DFT results

When Pt6Cu5Ga (Immm) is calculated with r2SCAN, the energy above the hull (EAH) is 6 meV atom⁻¹, the cohesive energy per atom is 4.99 eV per atom, the density of states at the Fermi level is 0.41 per eV per atom, the γ_bare is 11.5 mJ/(mol K²), the mass density is 15.84 g/cm^3 and the ΔEf with SOC is -0.276 eV per atom. When antiperovskite Ca3SnO (Pm-3m) is calculated with r2SCAN, the heat capacity at 50 K and constant volume is 30.5 J/(mol K), the heat capacity at 100 K and constant volume is 71.0 J/(mol K), the heat capacity at 200 K and constant volume is 104.5 J/(mol K), the heat capacity at 298 K and constant volume is 114.5 J/(mol K), the heat capacity at 600 K and constant volume is 122.0 J/(mol K) and the heat capacity at 1000 K and constant volume is 124.0 J/(mol K). When SrNi2Zn2 (Fmmm) is calculated with PBEsol+DMFT, the γ is 6.105 mJ/(mol K²). We ran r2SCAN on SrPtAgAl5 (Imm2) and found that its energy above the hull (EAH) is 31 meV atom⁻¹, its cohesive energy per atom is 4.08 eV per atom, its density of states at the Fermi level is 0.26 per eV per atom, its γ_bare is 4.88 mJ/(mol K²), its mass density is 5.65 g/cm^3 and its ΔEf with SOC is -0.535 eV per atom. When Cr2Al (I4/mmm) is calculated with r2SCAN, the heat capacity at 50 K and constant volume is 5.4 J/(mol K), the heat capacity at 100 K and constant volume is 28.5 J/(mol K), the heat capacity at 200 K and constant volume is 56.1 J/(mol K), the heat capacity at 298 K and constant volume is 65.4 J/(mol K), the heat capacity at 600 K and constant volume is 72.3 J/(mol K) and the heat capacity at 1000 K and constant volume is 73.8 J/(mol K). When Ta4CoSi (P4/mcc) is calculated with r2SCAN, the energy above the hull (EAH) is 25 meV atom⁻¹, the cohesive energy per atom is 7.28 eV per atom, the density of states at the Fermi level is 0.71 per eV per atom, the γ_bare is 10.02 mJ/(mol K²), the mass density is 14.22 g/cm^3 and the ΔEf with SOC is -0.419 eV per atom. When KFeTc2O8 (C2/m) is calculated with r²SCAN+U, the energy above the hull (EAH) is 100 meV atom⁻¹, the density of states at the Fermi level is 0.29 per eV per atom, the γ_bare is 8.3 mJ/(mol K²) and the mass density is 3.49 g/cm^3. When Tl2In2Se3 (C2/m) is calculated with r²SCAN+rVV10, the energy above the hull (EAH) is 5 meV atom⁻¹, the cohesive energy per atom is 3.15 eV per atom, the density of states at the Fermi level is 0.008 per eV per atom, the γ_bare is 0.133 mJ/(mol K²), the mass density is 6.80 g/cm^3 and the ΔEf with SOC is -0.525 eV per atom. We ran PBEsol+DMFT on NiSiGe (P4/nmm) (1 + 1 superlattice) and found that its γ is 2.415 mJ/(mol K²). We ran r2SCAN on SmRhSn (P-62m) and found that its 300 K volume is 21.90 Å³ per atom, its density ρ at room temperature is 9.40 g/cm^3, its bulk modulus without zero-point or thermal effects is 113 GPa, its bulk modulus at 0 K is 110 GPa, its bulk modulus at room temperature is 102 GPa and its heat capacity Cp at room temperature is 75.9 J/(mol K). We ran PBEsol+DMFT on NiP (nickel monophosphide) (Pnma) (at the lattice parameters of RuP) and found that its γ is 3.216 mJ/(mol K²). We ran r2SCAN on Sr2Ni2ZrS5 (C2/m) and found that its S_vib(50 K) is 32 J/(mol K), its S_vib(100 K) is 105 J/(mol K), its S_vib(200 K) is 231 J/(mol K), its S_vib(298 K) is 320 J/(mol K), its S_vib(600 K) is 487 J/(mol K) and its S_vib(1000 K) is 613 J/(mol K). We ran r2SCAN on Ca3LaSn2 (Pmc21) and found that its energy above the hull (EAH) is 27 meV atom⁻¹, its cohesive energy per atom is 3.52 eV per atom, its density of states at the Fermi level is 0.43 per eV per atom, its γ_bare is 6.06 mJ/(mol K²), its mass density is 4.20 g/cm^3 and its ΔEf with SOC is -0.741 eV per atom. When La4CoSn8 (Pmm2) is calculated with r2SCAN, the energy above the hull (EAH) is 17 meV atom⁻¹, the cohesive energy per atom is 4.23 eV per atom, the density of states at the Fermi level is 0.40 per eV per atom, the γ_bare is 12.2 mJ/(mol K²), the mass density is 7.05 g/cm^3 and the ΔEf with SOC is -0.657 eV per atom. We ran r2SCAN on Ni3Ga7 (Ga → Zn substitution at 7 of 14 Ga sites) (remark: it fails the test of stability) and found that its volumetric change from elements to compound is -4.13 %, its formation enthalpy ΔHf is -0.142 eV/atom and its ΔE vs. competing phases is 0.18 eV/atom. We ran PBEsol+DMFT at 600 K with a fixed double counting on Ti3SiC2 (P63/mmc) and found that its magnetic-ion contribution to the states at the poorer edge of the DMFT gap (0 if there is no gap or a wide band sets it) is 0.00 % and its electronic heat capacity coefficient by DMFT is 6.72 mJ/(mol K²). As measured, Ti3SiC2 (P63/mmc) has a Sommerfeld coefficient of 6.42 mJ/(mol K²) (MAX phase, low-temperature heat capacity). When melt-quenched amorphous Fe-B-Co-Ni (17 at.% B, 14 at.% Co and 7 at.% Ni, balance Fe) is calculated with r2SCAN (remark: a learned potential made the glass), the vibrational contribution to the entropy at room temperature is 3.10 k_B per atom and the E_ZPE is 46.3 meV atom⁻¹. We ran r²SCAN+U on Hg2NiPoO6 (R-3) and found that its energy above the hull (EAH) is 75 meV atom⁻¹, its density of states at the Fermi level is 0.02 per eV per atom, its γ_bare is 0.5 mJ/(mol K²), its mass density is 10.1 g/cm^3 and its ΔEf with SOC is -0.646 eV per atom. We ran r²SCAN+rVV10 on Y4Te2SeS4 (C2/m) and found that its heat capacity at 50 K and constant volume is 87 J/(mol K), its heat capacity at 100 K and constant volume is 173 J/(mol K), its heat capacity at 200 K and constant volume is 238 J/(mol K), its heat capacity at 298 K and constant volume is 256 J/(mol K), its heat capacity at 600 K and constant volume is 270 J/(mol K) and its heat capacity at 1000 K and constant volume is 273 J/(mol K). When MgGaAlO4 (P4122) is calculated with r2SCAN, the S_vib(50 K) is 1.4 J/(mol K), the S_vib(100 K) is 11.9 J/(mol K), the S_vib(200 K) is 49.7 J/(mol K), the S_vib(298 K) is 91.0 J/(mol K), the S_vib(600 K) is 189.7 J/(mol K) and the S_vib(1000 K) is 273.0 J/(mol K). We ran r2SCAN on Hf5Mn4Ga (P4/mmm) and found that its energy above the hull (EAH) is 133 meV atom⁻¹, its cohesive energy per atom is 4.88 eV per atom, its density of states at the Fermi level is 0.68 per eV per atom, its γ_bare is 16.0 mJ/(mol K²), its mass density is 11.68 g/cm^3 and its ΔEf with SOC is -0.132 eV per atom. When TaNb2C2 (Immm) is calculated with PBEsol+DMFT, the γ is 4.095 mJ/(mol K²). We ran r2SCAN on CuPtO4 (I4_1md) and found that its energy above the hull (EAH) is 61 meV atom⁻¹, its cohesive energy per atom is 4.00 eV per atom, its density of states at the Fermi level is 0.18 per eV per atom, its γ_bare is 2.58 mJ/(mol K²), its mass density is 8.71 g/cm^3 and its ΔEf with SOC is -0.534 eV per atom. We ran r²SCAN+rVV10 on amorphous Al57Si36P7 oxide (remark: a learned potential made the glass) and found that its vibrational contribution to the entropy at room temperature is 1.68 k_B per atom and its E_ZPE is 98.0 meV atom⁻¹. When Zn4MnTe4Se (I-4) is calculated with r²SCAN+rVV10, the S_vib(50 K) is 65 J/(mol K), the S_vib(100 K) is 163 J/(mol K), the S_vib(200 K) is 308 J/(mol K), the S_vib(298 K) is 401 J/(mol K), the S_vib(600 K) is 572 J/(mol K) and the S_vib(1000 K) is 698 J/(mol K). When Er5Co4Si14 (P2_1/c) is calculated with r2SCAN, the energy above the hull (EAH) is 0.0 meV atom⁻¹, the density of states at the Fermi level is 0.29 per eV per atom, the γ_bare is 15.6 mJ/(mol K²), the mass density is 6.70 g/cm^3 and the net magnetic moment excluding 4f moments is 1.34 μB per formula unit. When La2TiAu3Ge4 (P-4m2) is calculated with r2SCAN, the energy above the hull (EAH) is 80 meV atom⁻¹, the cohesive energy per atom is 4.50 eV per atom, the density of states at the Fermi level is 0.42 per eV per atom, the γ_bare is 9.9 mJ/(mol K²), the mass density is 9.54 g/cm^3 and the ΔEf with SOC is -0.690 eV per atom. When RbPdNpSe3 (P2_1/m) is calculated with r²SCAN+rVV10, the energy above the hull (EAH) is 48 meV atom⁻¹, the cohesive energy per atom is 4.33 eV per atom, the density of states at the Fermi level is 0.23 per eV per atom, the γ_bare is 3.24 mJ/(mol K²), the mass density is 6.36 g/cm^3 and the ΔEf with SOC is -1.282 eV per atom. When Ru2Co5 (R-3m) is calculated with PBEsol+DMFT, the γ is 87.71 mJ/(mol K²). We ran r2SCAN on zinc-blende AlAs (F-43m) and found that its 300 K volume is 23.03 Å³ per atom, its density ρ at room temperature is 3.67 g/cm^3, its bulk modulus without zero-point or thermal effects is 76 GPa, its bulk modulus at 0 K is 75 GPa, its bulk modulus at room temperature is 74 GPa and its heat capacity Cp at room temperature is 44.0 J/(mol K). In the lab, AlAs (F-43m) shows a volume of 22.67 Å³/atom (diffraction), a density of 3.73 g/cm³ (300 K), a bulk modulus of 78.1 GPa and a heat capacity of 46 J/(mol K) (single crystal). When ScGe3Te6 (P2_1/m) is calculated with r²SCAN+rVV10, the energy above the hull (EAH) is 87 meV atom⁻¹, the cohesive energy per atom is 3.46 eV per atom, the density of states at the Fermi level is 0.16 per eV per atom, the γ_bare is 3.7 mJ/(mol K²), the mass density is 5.85 g/cm^3 and the ΔEf with SOC is -0.312 eV per atom. We ran r2SCAN on Y2NCl3 (Pbcn) and found that its S_vib(50 K) is 18.0 J/(mol K), its S_vib(100 K) is 59.4 J/(mol K), its S_vib(200 K) is 130.2 J/(mol K), its S_vib(298 K) is 181.2 J/(mol K), its S_vib(600 K) is 279.0 J/(mol K) and its S_vib(1000 K) is 354.0 J/(mol K).